DFT results

compound, symmetry, system, functional, remark, result, experiment
NbS, P3m1, "Sc substituting for Nb, 1 in 18", r2SCAN meta-GGA, -, "near-Fermi-level density of states (DOS, window half-width ≈ 0.4 eV) 0.570 states/eV per atom", -
scandium orthoaluminate, C2/m, -, r2SCAN meta-GGA, -, calculated density 3.55 g cm⁻³; energy relative to competing phases 30 meV/atom; cohesive energy of the solid 6.78 eV atom⁻¹, "ScAlO3 (perovskite, Pnma): density 4.28 g/cm³"
Cs₄HoY₃Se₈, R3̄m, -, r2SCAN+rVV10, -, d_NN(Ho–Se) 2.87 Å; d_NN(Y–Se) 2.88 Å; d_NN(Cs–Se) 3.56 Å, -
Gd3OsAl3Ge2, P-62m, -, r2SCAN meta-GGA, -, atomic volume 20.2 Å^3/atom, -
Sc₀.₈Al₀.₂O₁.₅/4H-SiC stack, -, -, dielectric-dependent PBE0, a learned potential made the glass, computed gate dielectric bandgap 6.036 eV, -
Sr₂ZrMoO₆, P2₁/c, -, r2SCAN+U, -, Curie–Weiss temperature -24 K, -
HfZrTi2Te8, P2/m, 1 + 1 superlattice, vdW-DF2, doubtful: it includes the strain energy of another functional's geometry, formation enthalpy -0.70 eV atom⁻¹, -
KLiScBr₅, C2/c, -, r2SCAN+rVV10, -, mean Bader atomic volume of potassium 22.9 Å3; mean Bader atomic volume of lithium 3.8 Å3; mean Bader atomic volume of scandium 10.4 Å3; mean Bader atomic volume of bromine 40.9 Å3, -
CsHgInBr₄, C2/m, -, r2SCAN+rVV10, -, Cs 5p orbital occupancy per atom 6.0; mean energy of the filled cesium 5p states measured from the valence band edge -7.79 eV; Hg 5d orbital occupancy per atom 10; mean energy of the filled mercury 5d states measured from the valence band edge -4.42 eV; In 5s orbital occupancy per atom 0.9; mean energy of the filled indium 5s states measured from the valence band edge -6.90 eV, -
MgHfZrIn, P4/nmm, -, r2SCAN meta-GGA, -, principal EFG component V_zz at the Mg site -0.09 ×10²¹ V/m²; asymmetry parameter η of the Mg EFG tensor 0.00; size of the Mg NMR quadrupolar coupling C_Q 0.419 MHz; highest-frequency Mg NQR line 0.126 MHz; principal EFG component V_zz at the Hf site 4.59 ×10²¹ V/m²; asymmetry parameter η of the Hf EFG tensor 0.00, -
La₂Ag, I4/mmm, -, r2SCAN meta-GGA, -, bulk modulus B 37 GPa, -
silver pyrotungstate, P1̄, -, r2SCAN meta-GGA, -, energy above hull (E_hull) 0.0 meV/atom; cohesive energy of the solid 5.52 eV atom⁻¹; calculated density 7.68 g cm⁻³; formation energy per atom including spin-orbit coupling -1.734 eV atom⁻¹, -
Ba₃BiP, P2₁/c, -, r2SCAN+rVV10, -, d_NN(Ba–P) 3.13 Å; d_NN(Ba–Bi) 3.51 Å, -
antiperovskite Nd3InN, Pm-3m, -, r2SCAN meta-GGA, -, d_NN(Nd–N) 2.51 Å; d_NN(Nd–In) 3.55 Å, -
ordered Hf₀.₅Zr₀.₅O₂, Pc, "Sc-Ta pair (ScHf–TaHf), alloy with ordered site occupancy", r2SCAN meta-GGA, some electrons of Sc_Hf–Ta_Hf(-4) may be the host's own; some electrons of Ta_Hf(-3) may be the host's own, pair binding energy (> 0 is attractive) for (Sc_Hf–Ta_Hf)′′′′ from Sc_Hf′ + Ta_Hf′′′ -0.24 eV, -
Ca3Al2Si3O12, Ia-3d, -, r2SCAN meta-GGA, -, atomic volume 10.4 Å^3/atom, "volume 10.38 Å³/atom (156 K, diffraction)"